Simulation summary

Calculations on Ag4AsTe4I (I-4, #82) (NM calculation) with r2SCAN yield a ΔE_f of -0.08 eV atom⁻¹. With r2SCAN, we obtain for CaCoZn (Cm, #8) a mean net atomic charge of Ca from Bader analysis of 1.28 e, a mean net atomic charge of Co from Bader analysis of -0.70 e and a mean net atomic charge of Zn from Bader analysis of -0.57 e. Calculations on WRu7 (P-6m2, #187) with Ziman's formula (on r²SCAN's electron-phonon coupling, with PBEsol's spin-orbit correction) yield a relative increase in electron-phonon resistivity with temperature at 300 K in r²SCAN (spin-orbit correction included, if any) of 0.380 % per K. Calculations on P63/mmc Ti2AlC(0001) on F-43m GaAs(111)B with r²SCAN+rVV10 yield a minimum interfacial distance of 2.54 Å and an interface dipole of -0.510 eV. With HSE06 with spin-orbit coupling, we obtain for Na2Li2Ba5Pb2Sb4 (P-3m1, #164) a SOC-included electronic gap at the HSE06 level of 0.24 eV. With r2SCAN, we obtain for MgNbRu2 (Fm-3m, #225) a L* (CIELAB colour) of 79, an a* of 2, a CIE b* of -2 and a metric chroma C*_ab of 3. Calculations on Li4RhSbO6 (C2, #5) with r2SCAN yield a ΔE_f of -1.85 eV atom⁻¹. Calculations on Ca2PtSi2 (C2/m) with r2SCAN yield a nearest-neighbour Pt–Si distance of 2.45 Å and a nearest-neighbour Ca–Pt distance of 2.86 Å. With r2SCAN, we obtain for Cs3Er(PO4)2 (P-3m1) a density of states effective mass for electrons of 0.52 mₑ, a CB effective density of states at 300 K of 9.4e+18 cm⁻³, a CB1–CB2 separation of 0.51 eV, a hole eff. mass of 5.6 mₑ, a m_dh* of 12 mₑ and a N_V (300 K) of 1.1e+21 cm⁻³. Calculations on Ti5MoIr6 (Immm, #71) with r2SCAN yield a bulk elastic modulus of 257 GPa. With r2SCAN, we obtain for Ti3SiC2 (titanium silicon carbide) (P6_3/mmc, #194) an intrinsic resistivity at 300 K of 18.8 μΩ cm. Experimentally, it has a resistivity of 23 μΩ cm (300 K). With r2SCAN, we obtain for Zr3Ru2Cu (P4/mmm, #123) a ρ × λ (worst axis) of 27.7 ×10⁻¹⁶ Ω m². With r²SCAN+SOC, we obtain for electrons in the conduction band of alpha-triphosphorus pentanitride (C2/c, #15) a thermopower S with 1e+18 carriers/cm³ at 900 K of -724 uV/K, a thermopower S with 1e+19 carriers/cm³ at 900 K of -526 uV/K, a thermopower S with 1e+20 carriers/cm³ at 900 K of -328 uV/K and a thermopower S with 1e+21 carriers/cm³ at 900 K of -133 uV/K. With r²SCAN+U, we obtain for FrFe(CO3)2 (R-3, #148) an in-plane (ab) electron effective mass of 4.9 mₑ. With rVV10, we obtain for C16H4Cl4P4 (P-1, #2) a reciprocal of the direction-averaged inverse hole effective mass of 1.906 mₑ. Calculations on BaPtWO6 (P312, #149) with r²SCAN shifted to the HSE06 gap yield a real part of the refractive index at 589 nm with the electric field perpendicular to c of 2.33 and a refractive index along the c axis at 589 nm of 2.07. Calculations on Sr3Au3Zn8 (C2/m, #12) with r2SCAN yield an intraband plasma frequency of 4.32 eV, a Fermi velocity v_F (rms) of 5.95 ×10⁵ m/s, a resistivity–mean free path product (ρλ) of 17.0 ×10⁻¹⁶ Ω m², a ħω_p,min of 3.77 eV, an ω_p,max of 5.07 eV and a ρλ product along the best axis of 12.3 ×10⁻¹⁶ Ω m². Calculations on Ag2Se2O7 (P-1) with r2SCAN yield a single-crystal elastic constant C44 of 15.1 GPa, a single-crystal elastic constant C55 of 9.9 GPa, a single-crystal elastic constant C66 of 9.5 GPa, a single-crystal elastic constant C14 of 2.6 GPa, a single-crystal elastic constant C15 of -4.0 GPa and a single-crystal elastic constant C16 of -6.2 GPa. Calculations on SrFe2OS2 (Pmmn, #59) with r2SCAN yield a maximum spin moment within an atomic sphere of 2.92 Bohr magnetons and an energy difference E_non-AM − E_AM between the most stable non-altermagnetic and altermagnetic orders of -8.6 meV per magnetic atom. Measurements on it find an ordered moment of 3.31 μB (for Fe, 10 K, neutron powder diffraction). Calculations on Y5Cu2Bi (I4/mcm, #140) with r2SCAN yield an interband imaginary permittivity ε″ at 0.5 eV of 60, an interband imaginary permittivity ε″ at 0.75 eV of 46, an interband imaginary permittivity ε″ at 1 eV of 37, an interband imaginary permittivity ε″ at 1.25 eV of 25, an interband imaginary permittivity ε″ at 1.5 eV of 20 and an interband imaginary permittivity ε″ at 2 eV of 12. With r2SCAN, we obtain for Sr3TeO6 (strontium orthotellurate) (P2_1/c, #14) a phonon free energy at 50 K of 58 meV per atom, a phonon free energy at 100 K of 56 meV per atom, a phonon free energy at 200 K of 44 meV per atom, a phonon free energy at 298 K of 23 meV per atom, a phonon free energy at 600 K of -76 meV per atom and a phonon free energy at 1000 K of -264 meV per atom. With r2SCAN, we obtain for enargite-type copper thiophosphate (ε_biax = -1.6% in the (001) plane) a unit-cell parameter a of 7.106 Å, a unit cell dimension b of 6.190 Å, a cell parameter along the c axis of 6.097 Å, a theoretical density of 4.333 g/cm³, a mean distance to the closest neighbouring atom of 2.144 Å and a shortest bond length from S to its first coordination sphere of 2.070 Å. Measurements on Cu3PS4 (Pmn21) find a = 7.289, b = 6.334, c = 6.083 Å (single crystal, 296 K, single-crystal XRD, on the paper's own axes). With r2SCAN, we obtain for Cs2RbVO4 (P2_1/m, #11) an atomic volume of 22.8 Å³/atom. With r²SCAN+rVV10, we obtain for Hg3UF6 (P-31m, #162) a mean net atomic charge of Hg from Bader analysis of 0.31 e, a mean net atomic charge of U from Bader analysis of 3.12 e and a mean net atomic charge of F from Bader analysis of -0.68 e.